Simulation summary

| compound | symmetry | case | experiment | method | V/N [Å3/atom] |
|---|---|---|---|---|---|
| Cu6S5 | P-3m1, #164 | - | - | r²SCAN | 16.2 |
| NaSCN | Pnma | - | volume = 19.36 Å³/atom (diffraction) | r²SCAN | 18.8 |
| Al2Cu | P-3m1, #164 | - | Al2Cu (I4/mcm): volume = 14.96 Å³/atom (diffraction) | PBE | 14.7 |
| cubic SrZrO3 | Pm-3m, #221 | - | SrZrO3 (Pnma): volume = 13.79 Å³/atom (diffraction) | r²SCAN | 14.2 |
| AcPdSb | F-43m, #216 | - | - | r²SCAN+rVV10 | 28.4 |
| BiBr3 | C2/m | - | BiBr3 (P21/c): volume = 33.01 Å³/atom (diffraction) | PBE | 43.7 |
| KMn4Sb2As | P4/mmm | - | - | r²SCAN | 24.8 |
| Li2CeBr4Cl2 | C2/m, #12 | - | - | r²SCAN+rVV10 | 27.1 |
| Rb2MgNiBr6 | P4/mmm, #123 | - | - | r²SCAN+rVV10 | 28.1 |
| InAlP2 | P-4m2 | - | - | LDA | 22.2 |
| YBeB2 | P63/mmc, #194 | - | - | r²SCAN | 12.1 |
| TaRuSb | F-43m, #216 | - | - | PBEsol | 19.1 |
| Sc2Zn3In | R-3m, #166 | - | - | PBE | 18.6 |
| YGa2 | P6/mmm, #191 | - | volume = 21.05 Å³/atom (diffraction) | r²SCAN+SOC | 20.8 |
| CaF2-type NiSi2 | - | at 5 GPa | NiSi2 (Fm-3m) at ambient pressure: volume = 13.17 Å³/atom (diffraction) | PBE | 13.1 |
| zinc-blende AlP | F-43m | -4.5% biaxial strain in the (001) plane | - | SCAN | 19.4 |
| MgZrAs2H | P1 | no spin | - | r²SCAN | 17.2 |
| LiB6 | Pm-3m, #221 | - | - | PBE | 10.1 |
| TaO2F | P3121 | - | - | r²SCAN+rVV10 | 14.8 |
| Gd3B2N4 | Immm | - | - | r²SCAN | 12.4 |
| 3C-SiC | - | +0.8% uniaxial strain parallel to [110] | unstrained SiC (F-43m): volume = 10.35 Å³/atom (diffraction) | GFN1-xTB (tight binding) | 11.3 |
| MgMnO2 | C2/c, #15 | - | - | r²SCAN+U | 10.2 |
| KPd2P2 | P4/mmm, #123 | - | - | r²SCAN | 21.2 |
| wurtzite ZnS | - | - | volume = 19.81 Å³/atom (diffraction) | PET-OMAD-S (machine-learned potential) | 19.2 |